Formula & Symmetry & Case & Functional & Remark & Result & expt. \\
\hline
Ni12Cu8Al3B6 & Fm-3m & - & DFT-r2SCAN & - & bulk modulus B$_{0}$ 210 GPa & - \\
scandium rhodium silicide (Sc$_{3}$Rh$_{2}$Si$_{2}$) & Pbcm, orthorhombic & - & DFT-r2SCAN & - & atomic volume 17.6 Å³/atom & - \\
magnesium aluminum tantalum nitride (Mg$_{2}$AlTaN$_{4}$) & Pmn2$_{1}$, orthorhombic & hole carriers & r²SCAN+SOC & - & (PF/τ)_max (300 K) 19 ×10¹⁰ W/(m K² s); (PF/τ)_max (600 K) 37 ×10¹⁰ W/(m K² s); (PF/τ)_max (900 K) 43 ×10¹⁰ W/(m K² s) & - \\
indium tungsten oxide (In$_{2}$WO$_{6}$) & P2$_{1}$2$_{1}$2$_{1}$, orthorhombic & - & r²SCAN shifted to the HSE06 gap & - & long-wavelength index of refraction 2.17; electronic contribution to the dielectric constant 4.72; real refractive index (589 nm) 2.25; Δn(λ → ∞) 0.039; birefringence Δn at 589 nm 0.037; Abbe no. 21 & - \\
BN & Fmm2, orthorhombic & hole carriers & HSE06+SOC & - & (PF/τ)_max (300 K) 9.8 ×10¹⁰ W/(m K² s); (PF/τ)_max (600 K) 34 ×10¹⁰ W/(m K² s); (PF/τ)_max (900 K) 68 ×10¹⁰ W/(m K² s) & - \\
BaNi intermetallic & P6$_{3}$/mmc, hexagonal & - & DFT-PBEsol & - & atomic volume 25.7 Å³/atom & - \\
yttrium rhodium germanide (YRh$_{2}$Ge$_{2}$) & P4/nmm, tetragonal & - & DFT-r2SCAN & - & atomic volume 17.5 Å³/atom & YRh2Ge2 (I4/mmm): volume 17.18 Å³/atom (diffraction) \\
Sn2Pb2STe2Se & Pm & - & r²SCAN+rVV10 & - & m$_{h}$* (harmonic average over directions) 0.673 mₑ & - \\
La5AuGa4 & P4/mmm & - & DFT-r2SCAN & - & average Bader charge of La 1.26 e; average Bader charge of Au -1.43 e; average Bader charge of Ga -1.21 e & - \\
amorphous 56.9Al$_{2}$O$_{3}$-26.6La$_{2}$O$_{3}$-16.5SiO$_{2}$ (mol%) & - & - & r²SCAN+rVV10 & a learned potential made the glass & harmonic c$_{V}$ at 100 K 0.201 J/g·K; harmonic c$_{V}$ at 150 K 0.308 J/g·K; harmonic c$_{V}$ at 200 K 0.396 J/g·K; harmonic c$_{V}$ at 250 K 0.466 J/g·K; harmonic c$_{V}$ at 300 K 0.521 J/g·K; harmonic c$_{V}$ at 400 K 0.597 J/g·K & - \\
rubidium nickel oxide (Rb$_{3}$NiO$_{2}$) & P4$_{1}$2$_{1}$2, tetragonal & - & DFT-r2SCAN & - & conduction-band density-of-states effective mass 4.1 mₑ; conduction band effective density of states N$_{c}$ at 300 K 2.1e+20 cm^-3; energy offset of the next same-spin conduction band 0.00 eV; energy distance to the bottom of the conduction band of opposite spin 0.38 eV; effective mass (holes) 24 mₑ; valence-band density-of-states effective mass 8.9 mₑ & - \\
LaNi$_{2}$O$_{3}$(NO$_{2}$) & P$\bar{1}$, triclinic & - & r²SCAN+U & - & calculated minimum direct band gap 0.21 eV & - \\
two-layer NbF$_{4}$ & - & - & r²SCAN+rVV10 & - & work of adhesion (W$_{ad}$) 0.428 J/m²; van der Waals gap (nucleus to nucleus) 0.134 Å & - \\
Ca$_{3}$TeS$_{2}$ & Immm, orthorhombic & - & DFT-HSE06 & - & calculated minimum direct band gap 2.84 eV; calculated band gap with SOC 2.34 eV; calculated SOC-corrected minimum direct gap 2.76 eV & - \\
CaAgTeBr & R$\bar{3}$m, rhombohedral & - & B3PW91 & - & calculated electronic band gap 2.98 eV & - \\
magnesium cadmium oxide (Mg$_{5}$CdO$_{6}$) & C2/m, monoclinic & Cd$_{\mathrm{i}}$ defect & r²SCAN with HSE06 band edges & - & N$_{unpaired}$ (q = +2) 0.00; N$_{unpaired}$ (q = +1) 1; N$_{unpaired}$ (q = 0) 0.00 & - \\
Sc4GeS2 & P21/m & neutral Sc-on-Ge antisite, 28-atom cell, from the pure elements & DFT-r2SCAN & - & formation enthalpy 3.67 eV & - \\
sodium mercury chloride (NaHgCl$_{3}$) & Pnma, orthorhombic & - & DFT-HSE06 & - & electronic contribution to the dielectric constant 2.98; refr. index 1.73; birefringence 0.079; sub-bandgap reflectance 0.071; electronic polarizability 12.3 Å³ per formula unit & - \\
a-Hf$_{33.33}$O$_{66.67}$ & - & Pt$_{\mathrm{Hf}}$ defect, ⟨…⟩ over sites & DFT-HSE06 & this method missed its lab check; a learned potential made the glass & E$_{vert}$(-1→0) referenced to the valence band maximum 0.73 eV; vertical CTL (-1 → 0) depth from the CBM 4.89 eV; E$_{vert}$(-1→-2) referenced to the valence band maximum 3.92 eV; vertical CTL (-1 → -2) depth from the CBM 1.69 eV; E$_{vert}$(-2→-1) referenced to the valence band maximum 0.92 eV; vertical CTL (-2 → -1) depth from the CBM 4.69 eV & - \\
Ca4Al6O12S & I-43m & - & r²SCAN shifted to the HSE06 gap & - & lowest photon energy with direct absorption coefficient α$_{dir}$ ≥ 10 μm⁻¹ 6.35 eV; direct absorption coefficient at 589 nm 0.00 per μm; limiting efficiency of a 0.5-micrometre-thick solar cell based on the direct absorption spectrum 0.0 % & - \\
buckhornite (Pb$_{2}$BiAuTe$_{2}$S$_{3}$) & - & - & r²SCAN+rVV10 & - & Pb 6s partial density of states at the Fermi level per eV per Pb atom 0.002; Pb 6p partial density of states at the Fermi level per eV per Pb atom 0.005; Bi 6s partial density of states at the Fermi level per eV per Bi atom 0.001; Bi 6p partial density of states at the Fermi level per eV per Bi atom 0.003; Au 5d partial density of states at the Fermi level per eV per Au atom 0.080; Te 5s partial density of states at the Fermi level per eV per Te atom 0.016 & - \\
lanthanum iridium platinum phosphide (La$_{2}$Ir$_{2}$Pt$_{2}$P$_{3}$) & I$\bar{4}$m2, tetragonal & (100) facet, d$_{slab}$ = 8.2 Å & optB88-vdW & doubtful: it includes the strain energy of another functional's geometry & surface energy γ 1.61 J/m² & - \\
scandium iridium germanide (Sc$_{6}$IrGe$_{2}$) & P$\bar{6}$2m, hexagonal & - & DFT-r2SCAN & - & plasma energy ħω_p 1.87 eV; rms band velocity at the Fermi level 2.01 ×10⁵ m/s; ρ$_{0λ}$ product 31.9 ×10⁻¹⁶ Ω m²; smallest intraband plasma frequency 1.45 eV; highest plasma frequency ω$_{p}$ in any direction 2.50 eV; ρ × λ (best axis) 19.2 ×10⁻¹⁶ Ω m² & - \\
lanthanum calcium silicide (LaCaSi$_{4}$) & P6/mmm, hexagonal & - & DFT-r2SCAN & - & atomic volume 20.9 Å³/atom & - \\
MgAl2TiO6 & R3 & F on O's site, site 9b at 0.06 0.7 0.28 & r²SCAN with HSE06 band edges & further charges may be stable & emission FWHM at 300 K for hole capture in charge state 0 0.72 eV & - \\
BaTa5O8 & P4/m & - & DFT-r2SCAN & - & DOS at the Fermi level (SOC included) 0.12 per eV per atom & - \\
LaPTe & Pnma, orthorhombic & - & DFT-HSE06 & - & calculated band gap with SOC 0.00 eV & - \\
Pb3O4 & Pbam & at 300 K & DFT-r2SCAN & - & lattice contribution to the thermal conductivity 2.0 W/m·K; isotopically pure lattice thermal conductivity 2.0 W/m·K; lattice thermal conductivity κ$_{L}$ for 100 nm grains 1.6 W/m·K; lattice thermal diffusivity 0.93 mm²/s; isochoric volumetric heat capacity 2.11 MJ/(m³ K); specific-heat-weighted anharmonic phonon linewidth in percent of frequency 6.2 & - \\
Ni$_{3}$Ga$_{2}$Al intermetallic & P4/mmm, tetragonal & (110) facet, d$_{slab}$ = 8.1 Å & v2-sregTM & - & DOS near E$_{F}$ (about ±0.2 eV) 0.511 states/eV per atom & - \\
TlSrF5 & C2/c & - & DFT-r2SCAN & - & splitting of the top two valence bands 0.04 eV & - \\
LiAc2BiO6 & P21/c & - & DFT-r2SCAN & - & EFG V$_{zz}$ (Li) -0.025 ×10²¹ V/m²; asymmetry parameter η of the Li EFG tensor 0.59; modulus of the lithium nuclear quadrupole coupling e²Qq/h 0.024 MHz; Li NQR frequency ν$_{NQR}$ (highest line) 0.013 MHz; EFG V$_{zz}$ (Bi) -3.61 ×10²¹ V/m²; asymmetry parameter η of the Bi EFG tensor 0.93 & - \\
GeBiSbTe4 & Cm & -1.2% biaxial strain in the (100) plane & rev-vdW-DF2 & - & calculated minimum direct band gap 0.244 eV & unstrained GeBiSbTe4 (trigonal, R-3m): band gap 0.2 eV \\